Calculated properties

Formula  Space group  Case  experimental value  Theory  Remark  Result
ZrFe4P2  P42/mnm  -  -  r²SCAN  without LO-TO splitting  top optical phonon 412 cm⁻¹
BiMgCrO5  P21/c  -  -  r²SCAN+U  -  volume 14 Å³ per atom
ZnCrRhO₄  Imma  at 300 K  -  r²SCAN+U  -  cubic forces at classical thermal displacements percent of harmonic 15; four phonon percent of heat carrying phonons scattering 4; tunnelling percent of conductivity 0.00
CaPd₇  Fm3̄m  -  -  LDA  -  volume 15 Å³ per atom
Ba₂Bi₂O₅  P2₁/c  Ba_Bi defect  -  r²SCAN with HSE06 band edges  further charges may be stable  transition level above valence band (+1/-1) 0.68 eV; transition level below conduction band (+1/-1) 2.26 eV
LaWB₄  Cmmm  -  -  PET-OMat-S (machine-learned potential)  -  elastic Debye temperature 636.5 K
CaHfₓTi₁₋ₓO₃ (x = 0.25)/CaZrₓSn₁₋ₓO₃ (x = 0.75) heterostructure grown on SrTiO₃(001)  -  -  -  a dielectric-dependent hybrid + SOC  -  hole barrier from the first layer into the second 0.453 eV; calculated first layer's gap 4.043 eV; calculated second layer's gap 6.589 eV
Tl₃LaTb₂Se₆  C2/m  -  -  r²SCAN+rVV10  -  hole mass (normal to the ab plane) 0.19 m_e; hole mass (along b) 0.45 m_e; hole mass (along a) 0.45 m_e
YbPdIn₂  Cmcm  -  -  r²SCAN  -  absorption of a small sphere in water (400 to 700 nm) 18 μm²/μm³; absorption of a small sphere in water (700 to 1350 nm) 5.6 μm²/μm³
zincblende AlSb  -  -  smallest direct gap 2.22 eV (single crystal, 300 K, p-type, electroreflectance)  r²SCANh  -  calculated least direct gap 2.52 eV
Ti₅VMn₄  P4/mmm  -  -  r²SCAN + SOC  -  orbital moments (spins along c, V) -0.019 μB; orbital moments (spins along a, V) -0.020 μB
NaGdO₂  R3̄m  -  -  an estimate of Ce³⁺'s light (PBEsol ΔSCF and a learned potential's force constants, scaled to measurement)  -  estimated energy of Ce³⁺'s 5d-4f emission 2.66 eV
ZrGeO₄  Cmmm  +1.6% biaxial strain in the (010) plane  -  HSE06  -  calculated smallest direct gap 2.907 eV; energy relative to the unstrained cell 11.45 meV/atom; mean in-plane stress, positive in tension 10.28 GPa
Pr2MoB2O9  P-1  F on O's site, site 2i at 0.36 0.06 0.38  -  r²SCAN with HSE06 band edges  further charges may be stable  unpaired electrons (charge +1) 0.00; unpaired electrons (charge 0) 1
Ag2Al2TeSe3  C2  electrons  -  r²SCAN + SOC  -  highest power factor over relaxation time (300 K) 1.6 ×10¹⁰ W/(m K² s); highest power factor over relaxation time (600 K) 4.4 ×10¹⁰ W/(m K² s); highest power factor over relaxation time (900 K) 7.8 ×10¹⁰ W/(m K² s)
C6H8O4  P1  at 1 GPa  -  PBEsol+D3(BJ)  -  hole mass (harmonic mean over directions) 4.149 m_e
Ti₄Sb₂P  Pbam  -  -  r²SCAN  -  energy of formation -0.8 eV per atom
La₂Si₂O₇  P1  Siᵢ defect  -  r²SCAN with HSE06 band edges  further charges may be stable  zero phonon line (hole capture at charge +1) 4.55 eV; relaxation energy (hole capture at charge +1) 2.05 eV; emission peak if radiative (hole capture at charge +1) 2.50 eV; emission width at 300 K (hole capture at charge +1) 0.84 eV
L12 NbRh₃  -  -  -  r²SCAN  -  absorption of a small sphere in water (400 to 700 nm) 5.7 μm²/μm³; absorption of a small sphere in water (700 to 1350 nm) 2.6 μm²/μm³
cubic Cs₂SnBr₆  -  -  -  r²SCAN+rVV10  -  electrons per atom (filled shells, Cs 5p) 6.0; band centre from the valence band top (filled shells, Cs 5p) -6.41 eV; electrons per atom (filled shells, Sn 5s) 1.2; band centre from the valence band top (filled shells, Sn 5s) -7.25 eV; electrons per atom (filled shells, Sn 5p) 1.9; electrons per atom (filled shells, Br 4p) 5.4
AgSeS₂O₈  C2/m  -  -  r²SCAN+rVV10  -  energy above hull 111 meV/atom; cohesive energy 3.85 eV/atom; density 3.90 g/cm³
C(100) (Fd3̄m) grown on WC(101̄0) (P6̄m2)  -  -  -  r²SCAN+rVV10  this method missed its lab check  static permittivity of the film's bulk crystal along the normal 5.79; electronic permittivity of the film's bulk crystal along the normal 5.79
AgNbTeO6  P-31c  -  -  r²SCAN + SOC  The undoped crystal's own electrons and holes change the coefficient by 10 μV/K or more up to 10¹⁸ per cm³ at 600 K and up to 10¹⁹ at 900 K, and the second set's often at heavier doping and lower temperature too. Those values, of which some even have their sign reversed, hang on the gap, and on giving electrons and holes the same relaxation time. r2SCAN usually makes a gap too narrow. HSE06 gives these bands a gap of 1.99 eV  undoped Seebeck coefficient with scattering by density of states (600 K) -720 μV/K; undoped Seebeck coefficient with scattering by density of states (900 K) -503 μV/K
Ag₂ZnSiS₄(010) (Pc)/TlInS₂(0001) (P6₃/mmc) heterostructure  -  -  -  r²SCAN+rVV10 with HSE06 band edges  -  valence offset (film less substrate) -1.19 eV; conduction offset (film less substrate) 1.00 eV
BaCuZn2F8  P-1  -  -  r²SCAN+U  -  field gradient Vzz (Ba) 14.6 ×10²¹ V/m²; field gradient's asymmetry (Ba) 0.78; quadrupole coupling size (Ba) 83.4 MHz; highest NQR line (Ba) 45.8 MHz; field gradient Vzz (Cu) 22.5 ×10²¹ V/m²; field gradient's asymmetry (Cu) 1
EuCd₂As₂  P3̄m1  -  -  r²SCAN+rVV10  -  band centre from the Fermi level (filled shells, As 4s) -11.68 eV; electrons per atom (filled shells, As 4p) 4.3; band centre from the Fermi level (filled shells, As 4p) -3.38 eV
La₄Rh₃Ge  Pmm2  -  -  r²SCAN  -  permittivity at 633 nm (ε1) 5.1; permittivity at 633 nm (ε2) 26
rutile GeO₂  -  (F_O–Sb_Ge) defect complex  -  r²SCAN  -  metastable transition level above valence band (+2/+1) 2.50 eV; metastable transition level above valence band (+1/0) 2.37 eV
Y5Al3  P63/mcm  -  -  r²SCAN  -  mean Bader basin volume (Y) 20.7 Å³; mean Bader basin volume (Al) 39.3 Å³
La₂Pd₃Si₂  C2/m  -  -  r²SCAN  -  interband ε2 (0.5 eV) 31; interband ε2 (0.75 eV) 31; interband ε2 (1 eV) 23; interband ε2 (1.25 eV) 24; interband ε2 (1.5 eV) 24; interband ε2 (2 eV) 17
GeWO₅  P4/n  -  -  r²SCAN  -  bulk modulus 57 GPa
Cu3TaSe2Te2  Cmm2  -  -  r²SCANh  -  calculated smallest direct gap 2.422 eV